Simulation summary

With r²SCAN, we obtain for triclinic NH4ZnBP2O8 [#2] an elastic bulk modulus of 44 GPa. With r²SCAN, we obtain for stenonite (Sr2Al(CO3)F5) a mass-specific isochoric heat capacity at 298 K of 0.620 J/(g K). With r²SCAN, we obtain for tetragonal ScRh2PtB [#123] a fraction of incident sunlight absorbed by an opaque specimen of 44 %, a visible light transmission (VLT) through a 10 nm film of 14 %, a width of the energy range where the principal components of Re ε differ in sign of 0.00 eV and a mean interband ε″ (800–2500 nm) of 24. Calculations on triclinic Co5CrO12 [#2] with r2SCAN+U+rVV10 yield an elastic constant C11 of 318 GPa, an elastic constant C12 of 104 GPa, an elastic constant C13 of 20.0 GPa, an elastic constant C22 of 346 GPa, an elastic constant C23 of 21.9 GPa and an elastic constant C33 of 49.6 GPa. With MACE-MPA-0 (machine-learned potential), we obtain for rhombohedral CrCl3 [#167] a cell volume per atom of 21 Å^3/atom. As measured, CrCl3 (P3212) has a volume of 22.60 Å³/atom (diffraction). With r²SCAN, we obtain for orthorhombic La2AgGaS5 [#36] an average on-site IFC (Ag) of 37 N/m, an average on-site IFC (La) of 107 N/m, an average on-site IFC (Ga) of 159 N/m and an average on-site IFC (S) of 105 N/m. Calculations on orthorhombic Hf2Ni2Sn [#65] with r²SCAN yield a wavelength of the reflectance dip of 630 nm and a reflectance at the dip of 44 %. Calculations on Ge0.12Si0.15Se0.73 glass with r2SCAN+rVV10 (remark: a learned potential made the glass) yield a dielectric constant (electronic part) of 5.60 and a total static dielectric constant of 7.37. With r2SCAN with HSE06 band edges, we obtain for an O vacancy (VO) in monoclinic La2Si2O7 [#12] (site 2c at 0 0 0.5, in the growth that favours it most) (remark: further charges may be stable) an energy of formation for net charge +2 with the electron chemical potential at the VBM of -6.90 eV and an energy of formation for net charge 0 with the electron chemical potential at the VBM of 1.70 eV. Calculations on a neutral V vacancy in VTc [Pm-3m] (V-rich) with r²SCAN yield an E_form of 4.0 eV. With GGA-PBEsol, we obtain for rhombohedral In4GaAs3Sb2 [#160] a lowest zone-centre optic mode frequency (negative when imaginary) of 25.81 cm-1. Calculations on Te vacancy in LiAlTe2 [I-42d] with HSE (remark: further charges may be stable) yield a transition level ε(2+/0) measured from the VBM of 0.95 eV, a transition level ε(2+/0) measured down from the CBM of 2.13 eV, a transition level ε(0/2-) measured from the VBM of 2.65 eV and a transition level ε(0/2-) measured down from the CBM of 0.43 eV. Calculations on triclinic C12H24CdN10O10 [#2] with r2SCAN+rVV10 yield a distance between the nearest oxygen and hydrogen atoms of 0.98 Å, a distance between the nearest carbon and hydrogen atoms of 1.08 Å, a distance between the nearest carbon and oxygen atoms of 1.23 Å, a nearest-neighbour N–N distance of 1.31 Å, a distance between the nearest carbon and nitrogen atoms of 1.33 Å and a distance between the nearest cadmium and oxygen atoms of 2.26 Å. With r2SCAN with HSE06 band edges, we obtain for S vacancy in BaPd2S4 [P21/m] (site 2e at 0.8 0.25 0.51) a ZPL position for electron capture by a center of charge +1 of 1.24 eV, a structural relaxation energy after a defect of charge +1 captures an electron of 0.43 eV, a mean phonon energy Eph for capture of an electron by the +1 charge state of 19 meV, a lower bound on the HR factor for electron capture at charge +1 of 22.5, a classical barrier for electron capture by multiphonon emission at a center of charge +1 of 0.38 eV and a luminescence band maximum for radiative capture of an electron by the defect with charge +1 of 0.81 eV. With r2SCAN+rVV10, we obtain for NiAl(110) [Pm-3m] deposited on CaZrO3(001) [Pnma] (remark: this method failed a lab check: work of separation) a W_sep of 1.42 J/m2. With r2SCAN+rVV10, we obtain for monoclinic Ba4IrBr4 [#12] a distance between the nearest barium and iridium atoms of 2.85 Å and a distance between the nearest barium and bromine atoms of 3.24 Å.